formula, space group, system, measured, theory, remark, result
NaI3Br3, P1, start: r²SCAN, -, G₀W₀@r2SCAN, -, "minimum direct gap from r²SCAN-based G₀W₀ 2.60 eV; energy difference between the lowest direct and fundamental quasiparticle gaps (G₀W₀, r²SCAN starting point) 0.00 eV"
Cd4CoI10, No. 82, -, -, "PET-OMat, quasi-harmonic to first order, on a structure that the potential relaxed and DFT didn't", -, "mean linear thermal expansivity at 300 K calculated with a machine-learned force field (MLFF) 27.2 10⁻⁶/K; average Grüneisen parameter at 300 K from a machine-learning potential 0.24; αV KT (300 K, ML potential) 0.14 MPa/K; linear thermal expansion coefficient along the a axis at 300 K from a machine-learning potential 23.7 10⁻⁶/K; linear thermal expansion coefficient along the b axis at 300 K from a machine-learned potential 23.7 10⁻⁶/K; linear thermal expansion coefficient αc at 300 K calculated with a machine learning interatomic potential 34.2 10⁻⁶/K"
Li2TlYO4, I-4m2, -, -, DFT-r2SCAN, -, density ρ 6.42 g/cm^3; formation energy with respect to competing phases 42 meV/atom; cohesive energy of the solid 4.77 eV/atom
Mg3As2 (magnesium arsenide), No. 164, on the lattice of Mg3Sb2, "unstrained Mg3As2 (cubic, Ia-3): band gap 2.6 eV", AM05, doubtful: the gap is so narrow that the bands may be crossed or inverted, theoretical Eg^dir 0.022 eV
wurtzite cadmium sulfide, -, at 1.5 GPa, CdS (P63mc) at ambient pressure: volume 25.12 Å³/atom (diffraction), DFT-PBEsol, -, cell volume per atom 24.3 A^3/atom
double perovskite barium calcium tungstate, No. 225, carriers: both, -, "a calculation of masses (PBEsol's bands fitted to HSE06's, with spin-orbit coupling only for holes)", -, smallest HSE06 direct gap between the first and second conduction bands near the band edge 1.03 eV; HSE06 mean hole effective mass mh* 2.40 m₀; mh* in the lightest direction (HSE06) 2.40 m₀; maximum effective mass of holes over all directions with the HSE06 hybrid functional 2.40 m₀; HSE06 hole DOS mass 6.76 m₀; assured hole DOS mass mdh calculated with the HSE06 hybrid functional 6.76 m₀
bcc niobium, -, -, "density 8.57 g/cm³ (at STP), a = 3.3 Å (body-centred cubic, 300 K, X-ray diffraction)", DFT-PBEsol, -, density ρ 8.838 g/cm^3; average nearest-neighbor distance 2.830 Å; lattice parameter a 3.268 Å; average Nb-site bond length (8 nearest neighbors) 2.830 Å
cubic magnesium germanide, -, -, -, PET-OMAD-S (machine-learned potential), without LO-TO splitting, highest phonon wavenumber at q = 0 (without LO–TO splitting) 249 cm⁻¹
NaInSe2, R-3m, at 1 GPa, -, DFT-PBEsol, -, elastic modulus C33 66.02 GPa; elastic modulus C44 25.78 GPa; polycrystalline Poisson's ratio ν (Hill average) 0.257; longitudinal sound speed in the polycrystalline material 3.961 km/s; transverse sound velocity vt of the polycrystalline aggregate 2.266 km/s; elastic Debye temperature θD 262.6 K
Rb2MnF6 (rubidium hexafluoromanganate(IV)), No. 164, -, -, DFT-PBE, -, ΔHf -2.70 eV/atom
Ca2AuSb, No. 225, -, -, DFT-r2SCAN, -, density ρ 6.31 g/cm^3; cohesive energy of the solid 3.56 eV/atom
Pb2Si3C5, No. 5, -, -, DFT-PBEsol, -, theoretical bandgap energy 1.62 eV